Computed values

r2SCAN gives monoclinic K₃PrPm₂O₆ (C2/m, #12) a number of electrons in occupied 2p states per O atom of 5.0 and an oxygen 2p band centre (filled states only, valence band top at zero) of -0.89 eV.
HSE06 + spin-orbit coupling gives electrons as charge carriers in monoclinic Cu₂Al₂SeS₃ (C2, #5) a maximum power factor per unit relaxation time (PF/τ) for Seebeck magnitudes ≥ 100 μV/K at room temperature of 2.4 ×10¹⁰ W/(m K² s), a maximum power factor per unit relaxation time (PF/τ) for Seebeck magnitudes ≥ 100 μV/K at 600 K of 17 ×10¹⁰ W/(m K² s) and a maximum power factor per unit relaxation time (PF/τ) for Seebeck magnitudes ≥ 100 μV/K at 900 K of 39 ×10¹⁰ W/(m K² s).
r2SCAN gives cubic FeNiRuAl (F4̄3m, #216) a density of electronic states at ε_F of 0.56 per eV per atom.
PET-OMAD-S (machine-learned potential) predicts that monoclinic Si₂Ge₃C (Cm, #8) has a lowest optical-branch frequency at the BZ center (negative for an imaginary mode) of 89.33 1/cm.
r2SCAN predicts that NaYb(CO3)2 (Pmc21) has a number of electrons in occupied 2p states per O atom of 4.7 and an oxygen 2p band centre (filled states only, valence band top at zero) of -3.29 eV.
r²SCAN+rVV10 predicts that cubic FeSi(100) on top of tetragonal SnO₂(100) has a work of interfacial separation of 2.10 J/m^2, a closest atomic contact across the interface of 1.65 Å and an interfacial dipole of -1.45 eV.
r2SCAN predicts that ZrCoNiSi2 (I-4m2) has a volume scaling exponent of the magnetic moment of 1.67 and a bulk modulus (K) of 179 GPa.
r2SCAN gives hexagonal NiCu₃ (P6̄m2, #187) an elastic stiffness C11 of 282 GPa, an elastic stiffness C12 of 153 GPa, an elastic stiffness C13 of 102 GPa, an elastic stiffness C33 of 316 GPa and an elastic stiffness C44 of 49.2 GPa.
HSE06 gives orthorhombic Sr₂PbO₄ (Cmce, #64) a ΔH_f of -2.0 eV per atom. When Sr2PbO4 (Pbam) is measured, the formation enthalpy is -1565 kJ/mol (powder, 298.15 K, isoperibol solution calorimetry in 6M HCl).
r²SCAN + spin-orbit coupling gives hole carriers in monoclinic LaSe₂ (P2₁/c, #14) (remark: The undoped crystal's own electrons and holes change the coefficient by 10 μV/K or more up to 10¹⁸ per cm³ at 600 K and up to 10¹⁹ at 900 K, and the second set's often at heavier doping and lower temperature too. Those values hang on the gap, and on giving electrons and holes the same relaxation time. r2SCAN usually makes a gap too narrow. HSE06 gives these bands a gap of 0.66 eV) a Seebeck coefficient (1e+18 cm⁻³ doping, 900 K) of 202 uV/K, a Seebeck coefficient (1e+19 cm⁻³ doping, 900 K) of 359 uV/K, a Seebeck coefficient (1e+20 cm⁻³ doping, 900 K) of 259 uV/K and a Seebeck coefficient (1e+21 cm⁻³ doping, 900 K) of 71 uV/K.
r2SCAN predicts that the (100) α-BaAl₂Ge₂ surface (outermost layer a half-occupied layer of Ba, subsurface Ge) has a perpendicular relaxation of the outermost barium atoms away from the slab's central plane of -0.31 Å.
r2SCAN gives monoclinic BaPd₂S₄ (P2₁/m, #11) a peak center of the strongest Raman line of 173 1/cm, an area % of the strongest Raman peak of 23, a scattering efficiency of the strongest Raman line of 3000 ×10⁻⁹ per cm per sr, a combined scattering efficiency of all Raman-active modes of 13000 ×10⁻⁹ per cm per sr and an average ion-clamped dielectric constant of 8.98.
r2SCAN gives tetragonal Ag₆GeO₄(SO₄) (I4₁/amd, #141) an incompressibility of 80 GPa.
r2SCAN predicts that N_Si substitutional impurity at the NiSi₂(001)∥Si(001) interface (1.69·10¹⁴ at./cm²) (remark: another sort of site lies lower; a nearly equal site gives another shift; an idealized interface; this method failed its lab check) has a ΔE vs. main interface site (Si site, atomic layer 1 of Si) of 0.03 eV, a relative energy when substituting for Ni in the first NiSi₂ atomic layer (main interface site = 0) of -0.32 eV, an E_rel of an interstitial in the NiSi₂ interior vs. the main interface site of 0.38 eV and an energy change on moving the impurity from the main interface site to the Si site in the bulk of NiSi₂ of 1.13 eV.
r2SCAN gives orthorhombic Mg₃PdSn (Pmma, #51) a CIELAB lightness of 87, an a* of 0.00, a yellowness (b*) of -1 and a C* (CIELAB color) of 1.
r2SCAN gives Li2CaSiSe4 (I-42m) an energy above hull (E_hull) of 17 meV/atom, an atomisation energy per atom of 3.83 eV per atom and a crystallographic density D_x of 3.66 g/cm3.
r²SCAN+rVV10 predicts that orthorhombic Na₂AgCdCl₅ (Cmc2₁, #36) has a c-axis hole effective mass of 3.3 m_0, a hole mass along the a-axis of 13 m_0 and a hole effective mass along b of 14 m_0.
r²SCAN+U gives trigonal LaFeTeO₆ (P3̄1c, #163) a square root of the per-axis mean-square displacement (MSD) of La at 0 K of 0.035 Å, a square root of the per-axis mean-square displacement (MSD) of Fe at 0 K of 0.040 Å, a square root of the per-axis mean-square displacement (MSD) of Te at 0 K of 0.029 Å and a square root of the per-axis mean-square displacement (MSD) of O at 0 K of 0.057 Å.
r²SCAN+rVV10 predicts that cubic SrRh₄Bi₁₂ (Im3̄, #204) has a density of electronic states at ε_F of 0.45 per eV per atom.
r²SCAN+rVV10 predicts that CdNpI6 (P-31m) has a mean Bader atomic volume of cadmium of 18.4 Å^3, a mean Bader atomic volume of neptunium of 20.9 Å^3 and a mean Bader atomic volume of iodine of 48.2 Å^3.
r²SCAN+rVV10 predicts that tetragonal Sr₂YbAsCl₃ (P4/mmm, #123) has a number of electrons in occupied 5d states per Yb atom of 1.2, a number of electrons in occupied 4f states per Yb atom of 13.9, an ytterbium 4f band centre (filled states only, valence band top at zero) of -0.11 eV, a number of electrons in occupied 4s states per As atom of 1.6, an arsenic 4s band centre (filled states only, valence band top at zero) of -10.68 eV and a number of electrons in occupied 4p states per As atom of 4.7.
HSE06 gives the (001) surface of LaTaO4 (I41/a) (11.5 Å film) a theoretical lowest direct bandgap of 6.048 eV.
PBEsol gives tetragonal NiAuSn (I4/mmm, #139) (remark: without LO-TO splitting) a highest Γ-point phonon frequency of 205 1/cm.
r²SCAN+rVV10 gives rhombohedral Ca₃SnI₈ (R3̄m, #166) a mean Bader atomic volume of calcium of 14.6 Å^3, a mean Bader atomic volume of tin of 24.9 Å^3 and a mean Bader atomic volume of iodine of 51.7 Å^3.
PBEsol gives monoclinic Ga₃BNP₃ (Cm, #8) a lowest optical-branch frequency at the BZ center (negative for an imaginary mode) of 78.70 1/cm.
r²SCAN+rVV10 with HSE06 band edges gives Cmcm InPO4(011) on Cmc21 K2S3(010) a valence-band edge of the film above that of the substrate of -2.22 eV and a conduction-band edge of the film above that of the substrate of -0.06 eV.
MACE-MPA-0 (machine-learned potential) predicts that tetragonal CuTa₂Sb₃ (P4̄m2, #115) has a lowest optical-branch frequency at the BZ center (negative for an imaginary mode) of 77.34 1/cm.
r2SCAN predicts that SrZn (Pm-3m) has a small-sphere absorption in water over the 400–700 nm range of 38 μm²/μm³ and a small-sphere absorption in water over the 700–1350 nm range of 7.5 μm²/μm³.
r2SCAN gives monoclinic CuPdP₂O₇ (C2/c, #15) a magnetization M of 0.1 μB per atom.
r²SCAN+rVV10 gives tetragonal PaI₄Cl (I4/m, #87) an in-plane (ab) hole effective mass of 4.0 m_0 and a c-axis hole effective mass of 3.3 m_0.
r²SCAN+rVV10 gives monoclinic BaSbP (P2₁/m, #11) a CIELAB lightness of 75, an a* of 1, a yellowness (b*) of 8 and a C* (CIELAB color) of 8.
vdW-DF3-opt2 predicts that rhombohedral TaNbCuAl₃ (R3m, #160) has a lowest optical-branch frequency at the BZ center (negative for an imaginary mode) of 119.3 1/cm.